* Ba5(BO3)3Br [C2221], gap: HSE06, wavelength: 589, thickness: 500: an independent-particle absorption spectrum (r2SCAN, shifted to HSE06's gap) computed absorption onset relative to the band gap 0.77 eV, 589 nm refractive index 1.78, birefringence Δn at 589 nm 0.007
* stannite Cu$_2$CdGeTe$_4$: an independent-particle absorption spectrum (r2SCAN+rVV10, shifted to HSE06's gap) computed absorption onset relative to the band gap 0.08 eV, birefringence Δn at 589 nm 0.187, 589 nm refractive index 2.97
* silver gallium telluride [I$\bar{4}$2d, No. 122], gap: HSE06, wavelength: 440, thickness: 500: an independent-particle absorption spectrum (r2SCAN, shifted to HSE06's gap) computed absorption onset relative to the band gap 0.15 eV, 440 nm refractive index 2.84, birefringence Δn at 440 nm 0.391 [experimental value: refractive index 3 (infrared refractive index), size of the birefringence 0.017 (at 15000 nm)]
* ScGaN$_2$ [Pmc2$_1$, No. 26], gap: HSE06, wavelength: 589, thickness: 500: an independent-particle absorption spectrum (r2SCAN, shifted to HSE06's gap) computed absorption onset relative to the band gap 0.19 eV, 589 nm refractive index 2.44, birefringence Δn at 589 nm 0.035
* tetraindium triselenide [Pnnm, No. 58]: an independent-particle absorption spectrum (r2SCAN, shifted to HSE06's gap) computed absorption onset relative to the band gap 0.04 eV, birefringence Δn at 589 nm 0.594, 589 nm refractive index 4.15